Simulation summary

Within DSH, N substituting for O (next to 1 Si) in SnGeSi2O8 (space group P-4) (1 in 16) (remark: doubtful) is found to have a computed maximum gap around the Fermi energy of 6.329 eV. Within r2SCAN-L, tetragonal scheelite BiVO4 (space group I41/a) is found to have a computed maximum gap around the Fermi energy of 2.264 eV and a computed gap between the highest occupied and lowest unoccupied levels of 2.264 eV. Within GW (G0W0@PBEsol), a sheet of InAsS3 is found to have a computed maximum gap around the Fermi energy of 1.885 eV and a computed gap between the highest occupied and lowest unoccupied levels of 1.885 eV. Within HISS, Ga4P3Sb (space group I-42m, No. 121) is found to have a computed maximum gap around the Fermi energy of 1.942 eV and a computed gap between the highest occupied and lowest unoccupied levels of 1.942 eV. Pb6S2Se3Te (space group P-3m1, No. 164) was studied in rev-vdW-DF2, where its computed maximum gap around the Fermi energy equals 0.407 eV and its computed gap between the highest occupied and lowest unoccupied levels equals 0.407 eV. Within HSE, the neutral S self-interstitial (S_i) in In2S5 (space group Cc, No. 9) (28-atom cell) (remark: doubtful: this method may have relaxed the cell to another structure than the given one) is found to have a computed maximum gap around the Fermi energy of 2.037 eV and a computed gap between the highest occupied and lowest unoccupied levels of 2.037 eV. ZrSSe (space group P63mc, No. 186) was studied in rVV10, where its computed maximum gap around the Fermi energy equals 0.670 eV and its computed gap between the highest occupied and lowest unoccupied levels equals 0.670 eV. Experimentally, ZrSSe (alloy, P-3m1) has a band gap of 1.32 eV (optical absorption). Cd substituting for Ag (next to 6 Ag and 3 Se) in CsAg3Se2 (space group C2/m) (1 in 18) was studied in mBEEF, where its computed maximum gap around the Fermi energy equals 0.504 eV and its computed gap between the highest occupied and lowest unoccupied levels equals 0.000 eV. Sn replacing Nb (SnNb) (site 2 of 2) in Nb2MoO8 (space group P1, No. 1) (1 in 6) was studied in r²SCAN, where its computed maximum gap around the Fermi energy equals 1.019 eV and its computed gap between the highest occupied and lowest unoccupied levels equals 0.946 eV. Se replacing Nb (SeNb) in ilmenite-type LiNbO3 (space group R-3, No. 148) (1 in 8) was studied in GW (G0W0@r2SCAN), where its computed maximum gap around the Fermi energy equals 2.507 eV and its computed gap between the highest occupied and lowest unoccupied levels equals 1.917 eV. When undoped LiNbO3 (R3c) is measured, the optical gap is 3.68 eV (direct, stoichiometric composition). Si replacing O (SiO) (4-fold site) in Zr3GeO8 (space group I-42m, No. 121) (1 in 16) was studied in TASK, where its computed maximum gap around the Fermi energy equals 1.540 eV and its computed gap between the highest occupied and lowest unoccupied levels equals 1.540 eV. Within HSE, neutral antisite P on the Se sublattice (PSe) (site 6 of 6) in YTlP2Se6 (space group P21, No. 4) (40-atom cell) is found to have a computed maximum gap around the Fermi energy of 2.144 eV and a computed gap between the highest occupied and lowest unoccupied levels of 0.000 eV.